Computed values

Q: What does SevenNet-l3i5 (machine-learned potential) give for Mg7Pt [Fm-3m, no. 225]?
A: The bulk modulus B0 is 58 GPa.

Q: What does r²SCAN give for high-temperature BaO3Si?
A: The mean atomic volume is 16 Å³ per atom.

Q: What does r2SCAN+U give for CaU(PO4)2 [Pnma]?
A: The dNN(P–O) is 1.54 Å, the dNN(U–O) is 2.31 Å and the dNN(Ca–O) is 2.34 Å.

Task: estimate the r2SCAN with HSE06's shift result for a-ZrO2-TiO2 (molar ratio 62:38) (remark: a learned potential made the glass).
Answer: computed E_Tauc 4.30 eV and n (λ = 633 nm) 2.278

Q: What does r2SCAN+D3(BJ) give for SSe7Sn4 [Cm, no. 8]?
A: The formation energy from the elements is -0.5 eV atom⁻¹.

Q: What does GGA-PBEsol give for AlBAs2 [P-4m2] (+0.8% uniaxial strain along [001])?
A: The strain energy per atom is 0.535 meV per atom and the applied uniaxial stress (σ > 0 for tension) is 1.224 GPa.

Task: estimate the HSE result for GaB3As2BiSb [Cm].
Answer: electronic DOS in a window of about ±0.2 eV centered on the Fermi energy 0.021 states/eV per atom

Q: What does r²SCAN give for Ba2NpO6Zn [Fm-3m, no. 225]?
A: The energy above hull (E_hull) is 0.0 meV per atom, the atomization energy per atom is 5.64 eV atom⁻¹, the crystallographic density Dx is 7.65 g/cm³ and the spin-orbit-corrected formation energy per atom is -2.971 eV atom⁻¹.

Q: What does r²SCAN give for ottemannite Sn2S3 [Pnma] (-1.5% biaxial strain in the (001) plane)?
A: The computed smallest valence-to-conduction band gap at the same k-point is 0.988 eV.

Task: estimate the HSE06+D3 result for CdGe2Na2Se6 [Cc, no. 9].
Answer: formation energy from the elements -0.7 eV atom⁻¹

Task: estimate the r2SCAN+rVV10 result for C30H24CoN4O8 [P-1].
Answer: magnetization 0.055 T

Q: What does r²SCAN give for GaNi2Si2 [P4/mmm, no. 123]?
A: The magnetic moment per atom is 0.0 Bohr magnetons per atom.

Task: estimate the GGA-PBEsol result for Al2Ca3GaNbO14Si2 [C2, no. 5] (remark: doubtful).
Answer: me* 1.95 m0

Task: estimate the r2SCAN+rVV10 result for C9H7IN2O [P-1, no. 2].
Answer: I quadrupolar coupling magnitude 1814 MHz and max. NQR freq. (I) 544 MHz

Task: estimate the HSE result for CrN4Zn3 [Pmn21, no. 31].
Answer: computed band gap 2.1 eV

Task: estimate the r²SCAN result for Al3PtTaTi [P63mc, no. 186].
Answer: unit cell dimension a 5.154 Å, c 8.042 Å, crystallographic density Dx 9.061 g/cm³ and mean nearest-neighbour (NN) spacing 2.634 Å

Q: What does r²SCAN give for HLaO2 [P21/m, no. 11]?
A: The H quadrupolar coupling magnitude is 0.316 MHz and the max. NQR freq. (H) is 0.237 MHz.

Task: estimate the HSE result for CsRbBi [R3m].
Answer: computed minimum vertical gap between the valence and conduction bands 0.65 eV and computed E_gap with SO coupling 0.00 eV

Task: estimate the r2SCAN+rVV10 result for tetragonal Na3S4Sb.
Answer: mean atomic volume 23 Å³ per atom
When Na3S4Sb (P-421c) is measured, the volume is 23.39 Å³/atom (diffraction).

Q: What does LDA give for a C-for-N substitution (next to 4 Al and 2 Ga) in Al5Ga2N7 [C2/m, no. 12] (on 1 of 21 sublattice sites) (remark: doubtful: the moment doesn't fit the electron count, so bands are partly filled on this k-mesh)?
A: The total magnetic moment per cell is 0.893 μB and the highest spin moment of any atom is 0.320 μB.

Task: estimate the HSE03 result for Nb2Ta2CN2 [Imm2].
Answer: mean atomic volume 12 Å³ per atom

Task: estimate the PBEsol+DMFT result for MoTaW4 [Cmmm, no. 65].
Answer: largest screened d-shell local moment in the paramagnetic phase 0.052 μB, max. instantaneous d moment 1.727 μB and quasiparticle mass enhancement 1.016

Q: What does r2SCAN+U give for BaCr2PaO8 [P-1]?
A: The effective mass of electrons at an angle of 20° to the normal of the ab plane is 15 m0.

Task: estimate the r2SCAN+rVV10 result for Bi2Te3 [C2/m].
Answer: energy above hull (E_hull) 66 meV per atom, atomization energy per atom 2.72 eV atom⁻¹, crystallographic density Dx 7.68 g/cm³ and spin-orbit-corrected formation energy per atom -0.138 eV atom⁻¹
Experimentally, Bi2Te3 (R-3m) has a cohesive energy of 2.34 eV per atom (heats of formation) and a formation enthalpy of -79.21 kJ/mol (powder, 298 K, EMF of concentration cells). Experimentally, Bi2Te3 (rhombohedral, R-3m) has a density of 7.7 g/cm³ (293 K).

Q: What does r²SCAN give for Ba6SrIn2 [C2/m]?
A: The log-log slope of magnetic moment versus volume is 0.31 and the bulk modulus is 12.0 GPa.

Q: What does r2SCAN+rVV10 give for AuBr6Rb2Sb [P1, no. 1]?
A: The electric field gradient Vzz at Sb is 3.66 ×10²¹ V/m², the Sb-site field-gradient asymmetry parameter is 0.43, the Sb quadrupolar coupling magnitude is 48.1 MHz and the max. NQR freq. (Sb) is 13.9 MHz.

Q: What does r2SCAN with spin–orbit coupling give for Cl8Cs2Sr3 [C2/m, no. 12]?
A: The r2SCAN-calculated gap including spin-orbit effects is 5.87 eV.

Task: estimate the r²SCAN result for YSc2Mg2 [Cmcm].
Answer: bulk modulus B0 48 GPa

Task: estimate the r2SCAN+rVV10 result for SrCd2Br6·8H2O [P21212, no. 18].
Answer: number of electrons in occupied 4d states per Cd atom 10, barycentre of the filled part of the Cd 4d band referenced to the valence band edge Ev -6.91 eV, number of electrons in occupied 2p states per O atom 5.0, barycentre of the filled part of the O 2p band referenced to the valence band edge Ev -4.41 eV, number of electrons in occupied 1s states per H atom 0.4 and barycentre of the filled part of the H 1s band referenced to the valence band edge Ev -7.30 eV

Task: estimate the PET-OMAD-S (machine-learned potential) result for Cs2Ca2AsP [P4mm].
Answer: G_VRH 11.79 GPa, VRH-averaged elastic modulus E 30.14 GPa, C11 45.46 GPa, C12 10.18 GPa, C13 14.41 GPa and C33 35.39 GPa

Task: estimate the r²SCAN result for GaLuO [Cmcm, no. 63].
Answer: formation energy from the elements -2.2 eV atom⁻¹

Task: estimate the r²SCAN result for Be2SeS [P-4m2].
Answer: computed minimum vertical gap between the valence and conduction bands 3.22 eV